[r2SCAN meta-GGA] AlB2-type MgB2, (11-20) plane strained biaxially by -2.4%: volume = 9.1 Å³/atom [experiment: unstrained MgB2 (P6/mmm): volume 9.68 Å³/atom (diffraction)]
[r2SCAN+D3(BJ)] SnSTe [P3m1], 2D form, 3 layers thick: cleavage energy = 0.33 J/m2
[MACE-MPA-0 (machine-learned potential)] MgO, under +4.5% shear between [110] and [001]: energy relative to the unstrained cell = 8.287 meV/atom, shear stress = 6.130 GPa
[HSE06 hybrid DFT] Ga2SrS4 [Cccm]: calculated least direct gap = 3.94 eV
[r2SCAN meta-GGA] Li [Im-3m], 2 GPa: volume = 18.7 Å³/atom [experiment: Li (Im-3m) at ambient pressure: volume 21.61 Å³/atom (293 K, diffraction)]
[r2SCAN meta-GGA] BiPdLaSb [P4/nmm]: density = 8.87 g/cm³, energy above competing phases = 14 meV/atom, cohesive energy = 4.15 eV/atom, states at Fermi level = 0.62 per eV per atom
[TPSS] CaBr2 [Pnnm], on the lattice of CaCl2: electron effective mass = 0.75 m_e
[r2SCAN] 4H-SiC sample with 10^18.9 aluminum impurity atoms per cubic centimeter, grown at an anion share of 0.8 and a temperature of 1800 °C (remark: in holes, at the solubility limit): log10 of the doping limit per cm³ = 19.90
[DFT (PBEsol)] ordered Sn0.5Ge0.5S1.5Se0.5 [Ima2], ε_biax = +3% in the (001) plane, all other strains zero: energy relative to the unstrained cell = 11.65 meV/atom, mean in-plane stress, positive in tension = 2.729 GPa
[r2SCAN, from the Fermi surface] TiNbRe2 [Fm-3m]: mean plasma frequency = 6.77 eV
[PET-OMAD-S+D3(BJ) (machine-learned potential)] In3Al2As5 [Imm2]: volume = 25.1 Å³/atom
[r2SCAN+rVV10] rutile (TiO2), (110) face: surface semilocal ionisation energy = 7.56 eV, surface semilocal electron affinity = 5.34 eV [experiment: surface ionisation energy 8 eV ((110) face); TiO2 (rutile, P42/mnm): surface electron affinity 4 eV (single crystal, derived from Au barrier height, assuming effective mass 9 m0, Au Schottky barrier)]